{"formula": "strontium manganese silicide SrMnSi", "case": "film with its surfaces parallel to the (100) planes, slab thickness of about 10 Å, surface indexed in the ordered cell", "xc": "PBEsol", "net moment [μB per atom]": 0.78}
{"formula": "rhenium osmium boride Re₉Os₉B₂", "sg": "Pmm2", "xc": "r²SCAN", "net moment [μB per atom]": 0.00}
{"formula": "PuAl3", "sg": "Pm-3m", "xc": "mBEEF", "net moment [μB per atom]": 0.00}
{"formula": "GdAg2", "sg": "I4/mmm", "xc": "revPBE+D3", "remark": "in its own antiferromagnetic order", "net moment [μB per atom]": 0.00}
{"formula": "Ra2YbSbO6", "sg": "Fm-3m", "xc": "r²SCAN", "net moment [μB per atom]": 0.00}
{"formula": "MnGeSe₄", "sg": "P2/m", "case": "two-dimensional crystal, number of layers: 1", "xc": "r²SCAN+rVV10", "net moment [μB per atom]": 0.46}
{"formula": "intermetallic FePt₂Ni", "sg": "P4/mmm", "case": "ε_biax = -0.75% in the (001) plane", "xc": "PBEsol", "net moment [μB per atom]": 1.17}
{"formula": "Ni2MnFe3(PO4)6", "sg": "R3", "xc": "r²SCAN+U", "net moment [μB per atom]": 0.59}
{"formula": "DyAl2PBr6", "sg": "P2/c", "xc": "r²SCAN+rVV10", "remark": "4f moments left out", "net moment [μB per atom]": 0.00}
{"formula": "intermetallic Sr₂Mg₁₂Pt₇", "sg": "P6̄", "xc": "r²SCAN", "net moment [μB per atom]": 0.00}
{"formula": "iron selenide FeSe₂", "sg": "Cmce", "xc": "r²SCAN+rVV10", "net moment [μB per atom]": 0.00}
{"formula": "silver iron tin selenide Ag₂FeSnSe₄", "sg": "Pmn2₁", "xc": "r²SCAN+rVV10", "net moment [μB per atom]": 0.00}
{"formula": "intermetallic TiIr₂Cu", "sg": "P4/mmm", "xc": "r²SCAN", "net moment [μB per atom]": 0.09}
{"formula": "Ce4N2Se3", "case": "(110) film, about 8 Å thick", "xc": "PBEsol", "net moment [μB per atom]": 0.38}
{"formula": "cobalt beryllium silicide Co₂Be₉Si", "sg": "P4̄m2", "xc": "r²SCAN", "net moment [μB per atom]": 0.00}
{"formula": "intermetallic FeIrPtGa", "sg": "F4̄3m", "case": "constrained to the FeIrNiGa lattice", "xc": "HSE06", "net moment [μB per atom]": 0.94}
{"formula": "silver tungsten oxide AgWO₃", "sg": "Pm3̄m", "xc": "r²SCANh", "net moment [μB per atom]": 0.05}
{"formula": "La3Co2Ga2", "sg": "Immm", "xc": "r²SCAN", "net moment [μB per atom]": 0.00}
{"formula": "ilmenite-type NiTiO₃", "case": "under 8 GPa pressure", "xc": "WC", "net moment [μB per atom]": 0.40, "expt.": "NiTiO3 (R-3) at ambient pressure: saturation moment per atom 0.446 μB (in a saturating field, 1.5 K, pulsed-field magnetisation)"}
{"formula": "Co4Rh", "sg": "I4/m", "case": "+2% biaxial strain in the (001) plane", "xc": "HSE06", "net moment [μB per atom]": 1.77}
{"formula": "barium calcium iridium oxide Ba₃CaIrO₆", "sg": "R3̄c", "xc": "r²SCAN", "net moment [μB per atom]": 0.09}
{"formula": "intermetallic V₃RuRh₄", "sg": "Amm2", "xc": "r²SCAN", "net moment [μB per atom]": 0.00}
{"formula": "intermetallic Ti₆MnCo₅", "sg": "Immm", "xc": "r²SCAN", "net moment [μB per atom]": 0.31}
{"formula": "UO3", "sg": "P212121", "xc": "r²SCAN", "net moment [μB per atom]": 0.00}